Simulation summary

Cu10SnGe [C2/m], at 3 GPa by PBEsol => lowest optical phonon at the zone centre (negative if imaginary) 73.65 cm⁻¹
barium magnesium silicide (Ba$_{2}$Mg$_{3}$Si$_{4}$) [C2/m, No. 12], electron transport by HSE06 + SOC => Seebeck coefficient at 900 K (doping 1e+18 per cm³) -17 μV/K, Seebeck coefficient at 900 K (doping 1e+19 per cm³) -17 μV/K, Seebeck coefficient at 900 K (doping 1e+20 per cm³) -23 μV/K, Seebeck coefficient at 900 K (doping 1e+21 per cm³) -53 μV/K
BaN$_{2}$O$_{2}$Si$_{2}$ [Cmc2$_{1}$, No. 36] by r2SCAN (remark: has imaginary modes) => most imaginary phonon frequency -15 cm-1, highest phonon frequency 1092 cm-1, highest longitudinal phonon frequency at gamma 1087 cm-1
CsKAgBr3 [P21/m] by r2SCAN+rVV10 => nearest neighbours (Ag–Br) 2.66 Å, nearest neighbours (K–Br) 3.19 Å, nearest neighbours (Cs–Br) 3.52 Å
SrMg2Sn2 [I4/mmm] by r2SCAN (remark: metallic, and in good metals electrons carry most of the heat) => electronic thermal conductivity by Wiedemann Franz at 300 K 15 W/(m K), bulk over shear modulus 1.80, longitudinal sound speed 4.10 km/s, transverse sound speed 2.31 km/s, mean sound speed 2.57 km/s, Debye temperature 252 K, minimum lattice thermal conductivity 0.52 W/(m K)
CsNO$_{2}$ (cesium nitrite) [P3$_{1}$21, No. 152], (01$\bar{1}$2) surface by r2SCAN => surface energy 0.09 J/m2
Mg-Ti-Zn compound Mg$_{4}$TiZn$_{5}$ [P4/mmm, No. 123] by r2SCAN => colour CIELAB (L*) 89, colour CIELAB (a*) -3, colour CIELAB (b*) 4, colour CIELAB (C*) 5
zirconium selenide (Zr$_{5}$Se$_{8}$) [Cm, No. 8] by r2SCAN+rVV10 => electrons per atom (filled shells, Zr 4d) 2.9, electrons per atom (filled shells, Se 4p) 4.5, band centre from the Fermi level (filled shells, Se 4p) -3.79 eV
ordered In$_{0.25}$Ga$_{0.75}$N [R3m, No. 160], strained +2.25% in shear between [1$\bar{1}$00] and [11$\bar{2}$0] by PBEsol => lowest optical phonon at the zone centre (negative if imaginary) 73.54 cm⁻¹
yttrium copper iron oxide (Y$_{2}$CuFeO$_{6}$) [P2$_{1}$/c, No. 14] by r2SCAN+U => site moments (Cu) -0.91 μB, site moments (Fe) 3.80 μB
TiNbMoCo [Imm2] by r2SCAN => lattice constant a 3.211 Å, lattice constant b 4.254 Å, lattice constant c 8.782 Å, density 8.185 g/cm³, mean distance to the nearest neighbour 2.665 Å
Pm-3m RuAl(100) on P4/nmm ThOS(001) by r2SCAN+rVV10 (remark: this method failed a lab check: work of separation) => work of separation 2.58 J/m²
Tl2CuCrBr6 [Fm-3m] by r2SCAN+U+rVV10 => mean Bader basin volume (Tl) 30.8 Å³, mean Bader basin volume (Cu) 11.9 Å³, mean Bader basin volume (Cr) 10.4 Å³, mean Bader basin volume (Br) 30.6 Å³
Na$_{2}$CrO$_{4}$ (disodium chromate) [R$\bar{3}$, No. 148], -1% equibiaxial strain in (0001) by r2SCAN => lowest optical phonon at the zone centre (negative if imaginary) 52.99 cm⁻¹, mean electronic relative permittivity 2.575, long-wavelength refractive index (mean over directions) 1.605, birefringence (extraordinary less ordinary index) 0.004 [observed: unstrained Na2CrO4 (Cmcm): refractive index 1.765 (powder, at 589 nm, least principal value, grain immersion in white light)]
ordered Mg$_{0.5}$Cd$_{0.25}$Zn$_{0.25}$Se$_{0.5}$S$_{0.5}$ [Amm2, No. 38] by OFR2 => formation energy -1.06 eV/atom
AgNb$_{2}$PS$_{10}$ [C2/c, No. 15] by r2SCAN+rVV10 shifted to the HSE06 gap => refractive index at 589 nm (nearly perpendicular to the bc plane) 2.67, refractive index at 589 nm (along b) 2.80, refractive index at 589 nm (at 5° from c) 3.03